Simulation summary

| compound | symmetry | system | functional | remark | result | observed |
|---|---|---|---|---|---|---|
| La2RuIrB2N2 | P-4m2 | - | r²SCAN | metallic, and in good metals electrons carry most of the heat | B/G 2.61; longitudinal sound velocity 5.54 km/s; S-wave velocity V$_{S}$ 2.79 km/s; average speed of sound 3.13 km/s; Θ$_{D}$ 385 K; minimum lattice thermal conductivity 1.1 W/(m·K) | - |
| disilicon dinitride oxide (Si$_{2}$ON$_{2}$) | Cmc2$_{1}$ | point defect Ta$_{\mathrm{i}}$, in the growth that favours it most | r²SCAN with HSE06 band edges | further charges may be stable | E$_{form}$ (E$_{F}$ at midgap) 7.21 eV | - |
| Si3F10 | Pm | gap: HSE06, wavelength: 589, thickness: 500 | r²SCAN | - | calculated E$_{P}$ at the smallest direct gap 2.69 eV | - |
| Sr$_{4}$Au$_{3}$Bi | I4/mmm | - | r²SCAN | - | ε$_{2}$ at 3 eV excluding the intraband (Drude) term 5.5; ε$_{2}$ at 5 eV excluding the intraband (Drude) term 4.8 | - |
| In0.9375Ga0.0625As/AlSb on InAs(110) | - | - | HSE06 with spin–orbit coupling | - | CBM of AlSb relative to In$_{0.9375}$Ga$_{0.0625}$As 1.354 eV; VBM of In$_{0.9375}$Ga$_{0.0625}$As relative to AlSb -0.253 eV; calculated band gap E$_{g}$ of In$_{0.9375}$Ga$_{0.0625}$As 0.260 eV; calculated band gap E$_{g}$ of AlSb 1.362 eV | - |
| Hf$_{4}$InGa | C2/m | - | optB88-vdW | - | E$_{form}$ -0.22 eV atom⁻¹ | - |
| C20H20Br4I2N4 | P-1 | - | HSE06 | - | calculated energy gap 3.15 eV | - |
| rutile RuO$_{2}$(100) on a rhombohedral KNdS$_{2}$(10-14) substrate | - | - | r²SCAN+rVV10 | this method failed a lab check: work of separation | ideal work of separation (W$_{sep}$) 0.983 J m⁻² | - |
| Ba$_{3}$Al$_{2}$Sn$_{2}$ | Immm | - | Meep, on r²SCAN+rVV10 | - | 248 nm extinction ratio as a wire-grid polarizer 19.1 dB; WGP transmittance at 248 nm 43 % | - |
| Sr2Ir3Zn2 | C2/m | - | r²SCAN | - | Sr 4d partial density of states at the Fermi level per eV per Sr atom 0.16; Ir 5d partial density of states at the Fermi level per eV per Ir atom 0.44; Zn 3d partial density of states at the Fermi level per eV per Zn atom 0.007 | - |
| Cs4PtAs2 | R-3m | - | r²SCAN+rVV10 shifted to the HSE06 gap | - | ordinary index n$_{o}$ at 589 nm (E ⊥ c) 2.24; real part of the refractive index for E ∥ c at 589 nm 0.62 | - |
| CsCrV$_{2}$O$_{7}$ | P2/c | at 300 K | r²SCAN+U | - | κ$_{ph}$ ∥ a 1.5 W/(m·K); lattice thermal conductivity κ$_{l}$ in the b direction 4.2 W/(m·K); c-axis phonon thermal conductivity k$_{ph}$ 5.5 W/(m·K) | - |
| HfVGa | Imma | - | r²SCAN | - | logarithmic volume derivative of the magnetic moment 2.72; bulk modulus under hydrostatic loading 120 GPa | - |
| FeCr(BO$_{3}$)$_{2}$ | R-3 | - | r²SCAN+U | - | mean atomic volume 8.8 Å³/atom | - |
| terbium iron boride (TbFe2B2) | I4/mmm, No. 139 | - | r²SCAN | - | E$_{form}$ -0.34 eV atom⁻¹ | - |
| dysprosium arsenate (DyAsO$_{4}$) | I4$_{1}$/amd | - | r²SCAN | - | frequency of the strongest IR mode 793 cm-1; highest infrared intensity among the vibrational modes 1638 km/mol; total intensity of the IR-active modes 3903 km/mol; highest polar longitudinal optical phonon frequency 938 cm-1 | - |
| BaPtZn$_{4}$ | Pmma | - | r²SCAN | - | electronic density of states at the Fermi level N(E$_{F}$) 0.49 per eV per atom | - |
| a-Si$_{0.63}$Al$_{0.27}$B$_{0.1}$O$_{1.81}$ | - | - | r²SCAN+rVV10 | a learned potential made the glass | minimum thermal conductivity at 300 K (Cahill-Pohl model) 1.1 W/(m·K); Cahill–Pohl κ$_{min}$(T → ∞) 1.3 W/(m·K); longitudinal wave velocity 6.06 km/s; transverse acoustic velocity 3.56 km/s | - |
| a-Al$_{0.57}$Ca$_{0.43}$O$_{1.28}$ | - | - | r²SCAN+rVV10 | a learned potential made the glass | harmonic vibrational heat capacity per unit mass at 500 K 0.926 J g⁻¹ K⁻¹; harmonic vibrational heat capacity per unit mass at 600 K 0.965 J g⁻¹ K⁻¹ | - |
| Mg$_{2}$STe | P3m1 | +1.5% biaxial strain in the (0001) plane | PBEsol | - | strain energy 2.595 meV per atom; direction-averaged in-plane stress σ$_{ip}$ (positive for tension) 0.996 GPa | - |
| Hf$_{3}$CoNi$_{2}$Si$_{3}$ | P3m1 | - | r²SCAN | - | E$_{form}$ -0.29 eV atom⁻¹ | - |
| lithium tellurate (Li$_{2}$TeO$_{4}$) | P4$_{1}$22 | mobile holes (h⁺) | r²SCAN with spin–orbit coupling | The holes are so heavy that they may hop rather than move in bands, which the calculation assumes | thermoelectric power at 600 K and a carrier density of 1e+18 cm⁻³ 829 μV/K; thermoelectric power at 600 K and a carrier density of 1e+19 cm⁻³ 630 μV/K; thermoelectric power at 600 K and a carrier density of 1e+20 cm⁻³ 432 μV/K; thermoelectric power at 600 K and a carrier density of 1e+21 cm⁻³ 236 μV/K | - |
| B2 nickel monosilicide(110) surface | - | no spin | r²SCAN | - | electron work function 4.74 eV | NiSi (Pnma): work function 4.82 eV |
| Sc$_{8}$Ru$_{2}$In | Imm2 | - | r²SCAN | - | C$_{11}$ 117 GPa; C$_{12}$ 52.7 GPa; C$_{13}$ 63.7 GPa; C$_{22}$ 135 GPa; C$_{23}$ 60.5 GPa; C$_{33}$ 127 GPa | - |
| NaBiZnCl$_{6}$ | P-31c | - | r²SCAN+rVV10 | - | absolute value of the nuclear quadrupole coupling constant of bismuth 50.5 MHz; frequency of the uppermost Bi NQR line 8.42 MHz; main component V$_{zz}$ of the EFG tensor at Zn -0.15 ×10²¹ V/m²; asymmetry parameter of the electric field gradient at Zn 0.00; absolute value of the nuclear quadrupole coupling constant of zinc 0.442 MHz; frequency of the uppermost Zn NQR line 0.132 MHz | - |
| NiSiP$_{2}$ | P-4m2 | - | PBEsol | - | calculated energy gap 0.00 eV | - |
| Ba$_{2}$Nb$_{2}$O$_{7}$ | C2/m | mobile holes (h⁺) | HSE06 with spin–orbit coupling | - | thermoelectric power at 600 K and a carrier density of 1e+18 cm⁻³ 764 μV/K; thermoelectric power at 600 K and a carrier density of 1e+19 cm⁻³ 566 μV/K; thermoelectric power at 600 K and a carrier density of 1e+20 cm⁻³ 368 μV/K; thermoelectric power at 600 K and a carrier density of 1e+21 cm⁻³ 175 μV/K | - |
| Cs$_{2}$Mg$_{2}$W$_{3}$O$_{12}$(100) surface | P2$_{1}$3 | - | r²SCAN | - | surface ionization potential 6.46 eV | - |
| beta-Ga2O3 | C2/m | Cl on O's site next to Hf on Ga's site | HSE06 | - | net magnetic moment of the defect with charge +2 0 Bohr magnetons | - |
| Cs$_{4}$Sb$_{2}$O$_{5}$ | Cm | - | r²SCAN+rVV10 | - | mean atoms-in-molecules (AIM) charge on Cs 0.83 e; mean atoms-in-molecules (AIM) charge on Sb 1.68 e; mean atoms-in-molecules (AIM) charge on O -1.34 e | - |
| double perovskite cesium sodium iron chloride | Fm-3m | - | HSE06 | - | max. abs. magnetic moment per Fe atom (within atomic spheres) 4.13 Bohr magnetons | ordered moment 3.4 μB (for Fe, 1.5 K, neutron powder diffraction) |
| Li$_{5}$SbS$_{4}$Cl$_{2}$ | Amm2 | - | r²SCAN | - | m$_{e}$* 1.40 mₑ | - |